Computed values

We ran PBEsol on Be2SSe (P-4m2, no. 115) (P = 8 GPa) (remark: without LO-TO splitting) and found that its highest zone-center phonon frequency is 683 cm⁻¹.

When BiCd6Ba2Sb (Amm2, no. 38) is calculated with PBEsol (remark: without LO-TO splitting), the highest zone-center phonon frequency is 161 cm⁻¹.

We ran r2SCAN on CuGePO (R3m, no. 160) (remark: without LO-TO splitting) and found that its highest zone-center phonon frequency is 682 cm⁻¹.

When ZnBa2Te2F2 (P-4m2, no. 115) is calculated with r2SCAN+rVV10 (remark: without LO-TO splitting), the highest zone-center phonon frequency is 264 cm⁻¹.

We ran r2SCAN on SnGeSi6 (P-42m, no. 111) (remark: without LO-TO splitting) and found that its highest zone-center phonon frequency is 475 cm⁻¹.

We ran MACE-MPA-0 (machine-learned potential) on Sn4NiPd2 (R-3m, no. 166) (remark: without LO-TO splitting) and found that its highest zone-center phonon frequency is 200 cm⁻¹.

When SnCoZr (P-62m, no. 189) is calculated with r2SCAN (remark: without LO-TO splitting), the highest zone-center phonon frequency is 259 cm⁻¹.

We ran HSE06 on Sn2Ir2Mg (P-3m1, no. 164) (remark: without LO-TO splitting) and found that its highest zone-center phonon frequency is 303 cm⁻¹.

When MoSc6O12 (R-3, no. 148) is calculated with r2SCAN (remark: without LO-TO splitting), the highest zone-center phonon frequency is 805 cm⁻¹.

When AgRbSe (P4/nmm, no. 129) is calculated with SG4 (remark: without LO-TO splitting), the highest zone-center phonon frequency is 137 cm⁻¹.

When PtBaTe (I41md, no. 109) is calculated with PET-OMat-S (machine-learned potential) (remark: without LO-TO splitting), the highest zone-center phonon frequency is 151 cm⁻¹.

When L12 titanium trialuminide (Pm-3m, no. 221) (+0.5% [110] uniaxial strain) is calculated with vdW-DF3-opt1 (remark: without LO-TO splitting), the highest zone-center phonon frequency is 347 cm⁻¹.

When Y2AsN (P4/mmm, no. 123) is calculated with PBEsol (remark: without LO-TO splitting), the highest zone-center phonon frequency is 294 cm⁻¹.

We ran PBEsol on AgAuCa2 (P4/mmm, no. 123) (remark: without LO-TO splitting) and found that its highest zone-center phonon frequency is 200 cm⁻¹.

When Sc7NCl12 (R-3, no. 148) is calculated with r2SCAN (remark: has imaginary modes; without LO-TO splitting), the highest zone-center phonon frequency is 484 cm⁻¹.

When Ta2ZrC2 (Immm, no. 71) is calculated with HSEsol (remark: without LO-TO splitting), the highest zone-center phonon frequency is 680 cm⁻¹.

When SrAg2GeS4 (I222) is calculated with PET-OMat-S (machine-learned potential) (remark: without LO-TO splitting), the highest zone-center phonon frequency is 363 cm⁻¹.

We ran r2SCAN on TaMo2TiSi4 (Pmm2, no. 25) (under uniaxial strain of +3% in the [010] direction, other dimensions fixed) (remark: without LO-TO splitting) and found that its highest zone-center phonon frequency is 385 cm⁻¹.

We ran MACE-MPA-0 (machine-learned potential) on PbCdAg2O4 (P2/m, no. 10) (remark: without LO-TO splitting) and found that its highest zone-center phonon frequency is 407 cm⁻¹.

We ran SevenNet-0 (machine-learned potential) on Hf2Ca3O7 (I4/mmm, no. 139) (remark: without LO-TO splitting) and found that its highest zone-center phonon frequency is 773 cm⁻¹.

When Co7Hf4Ge6 (Im-3m, no. 229) is calculated with r2SCAN (remark: without LO-TO splitting), the highest zone-center phonon frequency is 307 cm⁻¹.

When chalcopyrite copper gallium ditelluride (-0.75% [001] uniaxial strain) is calculated with r2SCAN (remark: without LO-TO splitting), the highest zone-center phonon frequency is 205 cm⁻¹.

When W3Bi17O33 (P1, no. 1) is calculated with r2SCAN+U (remark: without LO-TO splitting), the highest zone-center phonon frequency is 849 cm⁻¹.

We ran r2SCAN+rVV10 on Nd4Sb3 (I-43d, no. 220) (remark: without LO-TO splitting) and found that its highest zone-center phonon frequency is 154 cm⁻¹.

When Li6AsBi (P-6m2, no. 187) is calculated with PBEsol (remark: without LO-TO splitting), the highest zone-center phonon frequency is 459 cm⁻¹.

When AlAuTe2 (I-42d, no. 122) is calculated with PBEsol (remark: without LO-TO splitting), the highest zone-center phonon frequency is 308 cm⁻¹.

We ran r2SCAN+D3(BJ) on elemental sulfur (I4/mmm, no. 139) (P = 1 GPa) (remark: without LO-TO splitting) and found that its highest zone-center phonon frequency is 753 cm⁻¹. In the lab, S (Fddd) at ambient pressure shows a highest zone-centre phonon of 477 cm⁻¹ (the highest of the modes with A_g symmetry, below 20 K, by vibrational spectroscopy).

When Sn3Se2S2 (C2/m, no. 12) is calculated with r2SCAN+rVV10 (remark: without LO-TO splitting), the highest zone-center phonon frequency is 280 cm⁻¹.

We ran r2SCAN on FeSi4P4 (P1) (remark: without LO-TO splitting) and found that its highest zone-center phonon frequency is 524 cm⁻¹.

We ran PET-OMAD-S (machine-learned potential) on Ca6PtAg (Amm2) (+2.25% uniaxial strain along [010]) (remark: without LO-TO splitting) and found that its highest zone-center phonon frequency is 195 cm⁻¹.

We ran PBEsol on Pb3CdSe4 (R-3m) (remark: without LO-TO splitting) and found that its highest zone-center phonon frequency is 153 cm⁻¹.

We ran r2SCAN on rhombohedral C3S (R3m, no. 160) (remark: has imaginary modes; without LO-TO splitting) and found that its highest zone-center phonon frequency is 1025 cm⁻¹.